At the r2SCAN+rVV10 level, Ba2InSbAs (P21/m) shows a formation energy of -1.02 eV/atom.
At the HISS level, ZrNbSe2Te2 (P3m1) shows a computed band gap of 0.00 eV.
According to r2SCAN, Ra2PoF8 (Imm2) has a formation energy of -3.35 eV/atom.
According to r2SCAN, uklonskovite (NaMg(SO4)F·2H2O) has a mean phonon frequency (Na) of 166 cm-1, a mean phonon frequency (Mg) of 337 cm-1, a mean phonon frequency (H) of 1712 cm-1, a mean phonon frequency (S) of 682 cm-1, a mean phonon frequency (O) of 478 cm-1 and a mean phonon frequency (F) of 294 cm-1.
According to PET-OMat-S (machine-learned potential), MgY2Ni4Ge3 (P-4m2) has a volume of 16.4 Å³/atom.
At the r2SCAN level, the (0001) surface of corundum-type V2O3 (R-3c) shows a surface energy of 1.56 J/m2.
At the HSE06 level, the point defect Sb(Se) in Mg2ZnSSe2 (Cmc21) (on 1 of 16 sublattice sites) shows a lattice constant a of 12.43 Å, a lattice constant b of 7.135 Å, a lattice constant c of 6.580 Å, a mean distance from the doped site to its 4 nearest neighbours of 2.751 Å and a change in volume per atom of 1.156 %.
At the revPBE level, In2BP3O12 (P63/m) shows a volume of 13.5 Å³/atom. In experiments on it, the volume is 12.42 Å³/atom (293 K, diffraction).
According to TM, ScInS2 (R-3m) has a volume of 22.0 Å³/atom.
At the r2SCAN+U level, TlSrNpBr6 (P-31c) shows a formation energy of -1.87 eV/atom.
At the HISS level, Ta3Ti3In2 (I4mm) shows a volume of 18.2 Å³/atom.
According to r2SCAN+D3(BJ), a sheet of TaPt2SSe5 (Cm) (1 monolayer) has a formation energy of -0.44 eV/atom.
According to r2SCAN+U, CdNiPuO6 (C2/c) has a mean Bader charge (Cd) of 1.46 e, a mean Bader charge (Ni) of 1.46 e, a mean Bader charge (Pu) of 2.75 e and a mean Bader charge (O) of -0.94 e.
According to SG4, LiZr3 (P63/mmc) has a formation energy of 0.25 eV/atom.
According to r2SCAN, TaNb6W5 (Immm) has a formation energy of -0.02 eV/atom.
At the r2SCAN level, HfTa3Mn8 (P3m1) shows a bulk modulus of 100 GPa.
At the r2SCAN level, CsNa2RhCl6 (R-3) (pressurized to 6 GPa) shows a lowest optical phonon at the zone centre (negative if imaginary) of 58.50 cm⁻¹.
At the TASK level, Y9Al5S21 (R3) shows a computed band gap of 3.72 eV.
According to r2SCAN, ScSb3S6 (R-3) has a hole mass (harmonic mean over directions) of 0.992 m_e and a highest zone-centre vibration of the computed cell of 381.0 cm⁻¹.
According to r2SCAN+rVV10, NiTe3 (C2/m) has a formation energy of -0.08 eV/atom.
According to r2SCAN+rVV10, C18H48GeSi4 (R3) has an electrons per atom (filled shells, Ge 4s) of 1.1, a band centre from the valence band top (filled shells, Ge 4s) of -7.17 eV, an electrons per atom (filled shells, Ge 4p) of 2.2, an electrons per atom (filled shells, Si 3p) of 2.3, an electrons per atom (filled shells, C 2p) of 3.5 and a band centre from the valence band top (filled shells, C 2p) of -3.93 eV.
According to r2SCAN+rVV10, Sn2Sb2Te5 (P-3m1) has a density of 6.39 g/cm³, an energy above competing phases of 2 meV/atom and a cohesive energy of 2.98 eV/atom.
According to PET-MAD-S 1.6 (machine-learned potential), Mg4Sn3GeAs8 (P1) has a formation energy of -0.38 eV/atom.
At the r2SCAN+rVV10 level, a-Hf0.88La0.12O1.94 (remark: a learned potential made the glass; this method failed its lab check; its conductivities tend to be low) shows a Allen-Feldman thermal conductivity at 300 K of 0.816 W/(m K) and a thermal diffusivity at 300 K of 0.329 mm²/s.
According to r2SCAN+U, Ca5Pb9MnSi9O33 (P-6) has a field gradient Vzz (Mn) of -3.90 ×10²¹ V/m², a field gradient's asymmetry (Mn) of 0.00, a quadrupole coupling size (Mn) of 31.2 MHz and a highest NQR line (Mn) of 9.35 MHz.
At the HSE06 level, LaMoO4 (I41/amd) (constrained to the GdMoO4 lattice) shows a largest spin moment on one atom of 0.425 μB.
According to r2SCAN+rVV10, Fm-3m Ca(100) on R-3m Ba3Nb2O8(01-12), fit 2 (remark: this method failed a lab check: work of separation) has a work of separation of 0.740 J/m².
According to r2SCAN, FeCoB2 (P21/m) has an elastic constant (C46) of 1.6 GPa.
At the LDA level, Ti2CoIn (F-43m) shows a lowest optical phonon at the zone centre (negative if imaginary) of 162.0 cm⁻¹.
At the HSE06 level, RbLi2BiBr3Cl3 (P1) (ε_biax = +1% in the (100) plane) shows a computed smallest direct gap of 4.560 eV.
According to r2SCAN, SrB2S4 (I4/m) has an energy above hull of 62 meV/atom, a cohesive energy of 4.75 eV/atom and a density of 2.88 g/cm³.
According to r2SCAN + SOC, holes in MgZnSnO4 (Imma) has a Seebeck coefficient at 300 K (doping 1e+18 per cm³) of 713 μV/K, a Seebeck coefficient at 300 K (doping 1e+19 per cm³) of 515 μV/K, a Seebeck coefficient at 300 K (doping 1e+20 per cm³) of 319 μV/K and a Seebeck coefficient at 300 K (doping 1e+21 per cm³) of 149 μV/K.